DFT results

## BaThBi4 (Cmcm), (131) surface
r2SCAN+rVV10 results
E_vac − E_F: 3.64 eV

## antifluorite Li2Se, uniaxial strain ∥ [001]: +1.6%, transverse dimensions constant
r2SCAN meta-GGA results
electron effective mass m*: 0.38 mₑ

## rutile GeO2 (P42/mnm), -3.6% biaxial strain in the (001) plane, other dimensions held
HSE06 hybrid DFT results
calculated band gap: 4.54 eV
expt.: unstrained GeO2 (rutile, P42/mnm): band gap 4.68 eV (10 K, optical absorption)

## MoVN2 (P-6m2, no. 187)
DFT (PBEsol) results
room-temperature resistivity: 12.9 micro-ohm cm

## CrNiTe2 (P-3m1, no. 164)
DFT (PBEsol) results
remark: doubtful: it includes the strain energy of another functional's geometry
formation energy per atom: -0.07 eV per atom

## NaSbF6 (R-3, no. 148)
r2SCAN meta-GGA results
theoretical density: 3.54 g/cc
energy relative to competing phases: -193 meV/atom
atomization energy per atom: 3.84 eV per atom

## Ge2Sb2Te5 (P3m1, no. 156), gap: HSE06, wavelength: 589, thickness: 500
r2SCAN with independent particles and HSE06's gap, at long wavelengths results
n(0) (IPA): 6.50
Δn(ω→0) in the IPA: 0.877
expt.: Ge2Sb2Te5 (amorphous): refractive index 4.5 (film, at 650 nm)

## Ba2CoFe2O7 (P-421m, no. 113)
r2SCAN+U results
stabilization energy of the most stable spin configuration found, collinear or not, relative to the trial's own configuration: 1.8 meV per magnetic atom
energy lowering due to spin noncollinearity with the structure frozen: 1.7 meV per magnetic atom
∠(S_i, S_j) for the closest spins that are neither parallel nor antiparallel: 149 °
stabilisation energy of non-collinear magnetic order with respect to the lowest-energy collinear order: 1.8 meV per magnetic atom
energy gain of noncoplanar order over the lowest coplanar or collinear state: 0.9 meV per magnetic atom
energy of the FM state above the lowest magnetic order (collinear or noncollinear): 275 meV per magnetic atom

## body-centered tetragonal BN
vdW-DF-cx results
theoretical density: 3.32 g/cc
energy relative to competing phases: 118 meV/atom
expt.: BN (phase not stated): density 2.27 g/cm³ (ceramic)

## KNi2P (P63/mmc, no. 194)
r2SCAN meta-GGA results
theoretical density: 4.14 g/cc
atomization energy per atom: 3.73 eV per atom
DOS at the Fermi level: 0.64 per eV per atom

## RbZr3C2O2 (P63/mmc)
r2SCAN meta-GGA results
average volume per atom: 14.2 Å3/atom

## HfTaC (R3m)
DFT (PBEsol) results
Debye temperature (elastic): 275.1 K

## SrZnSbAs (P4/nmm, no. 129)
r2SCAN meta-GGA results
average volume per atom: 25.3 Å3/atom

## γ-TiAl (P4/mmm), -1.5% biaxial strain in the (001) plane
DFT (PBEsol) results
in-plane ρλ product: 7.718 10⁻¹⁶ Ω m²
c-axis resistivity–mean free path product: 9.605 10⁻¹⁶ Ω m²
energy difference ΔE with respect to the unstrained lattice: 4.028 meV/atom
average in-plane stress (tensile positive): -2.824 GPa

## C20Sb3O2F5 (P1, no. 1)
r2SCAN+rVV10 results
theoretical density: 3.41 g/cc
energy relative to competing phases: 24 meV/atom
atomization energy per atom: 6.46 eV per atom
DOS at the Fermi level: 0.00 per eV per atom

## CoSeO4·H2O (C2/c, no. 15)
r2SCAN+U results
maximum magnetic moment on an individual atom: 2.62 μB
net magnetization: 0.00 T
energy advantage of parallel spin alignment over the best alternative arrangement: -6 meV per magnetic atom

## TlSbO2 (C2/m, no. 12)
HSE06 hybrid DFT results
calculated minimum vertical gap between the valence and conduction bands: 3.25 eV

## orthorhombic perovskite LaMnO3
r2SCAN meta-GGA results
theoretical density: 6.68 g/cc
energy relative to competing phases: -31 meV/atom
atomization energy per atom: 6.15 eV per atom
DOS at the Fermi level: 0.10 per eV per atom
expt.: density 6600 kg/m³, or 6.6 g/cm³ (298 K, from lattice constants), cohesive energy 6.084 eV per atom (perovskite)

## BaTiF6 (R-3m, no. 166)
HSE06 hybrid DFT results
calculated minimum vertical gap between the valence and conduction bands: 6.84 eV

## PbF2 (Fm-3m, no. 225), pressure: 15 GPa
DFT (PBE) results
average volume per atom: 15.3 Å3/atom
expt.: PbF2 (Fm-3m) at ambient pressure: volume 18.02 Å³/atom (diffraction)

## KSnP (P63mc), on the lattice of KSnAs
rSCAN results
calculated band gap: 0.80 eV

## Sc2BeZn2Si (P3m1, no. 156)
the learned potential PET-MAD, at its own relaxed structure and not DFT's results
volume after relaxation with a machine learning potential: 16.08 Å3/atom
formation energy ΔE_f with structures relaxed and evaluated by a machine-learned interatomic potential: -0.449 eV per atom
energy relative to competing phases from a machine-learning potential at its own optimized geometries: 104 meV/atom

## CrVO4-type VPO4
r2SCAN meta-GGA results
formation energy per atom: -2.55 eV per atom

## CsCl-type PdAl
r2SCAN meta-GGA results
theoretical density: 7.80 g/cc
energy relative to competing phases: 35 meV/atom
atomization energy per atom: 4.74 eV per atom
DOS at the Fermi level: 0.30 per eV per atom
expt.: density 7.812 g/cm³ (cubic, phase stable above 1128 K, X-ray)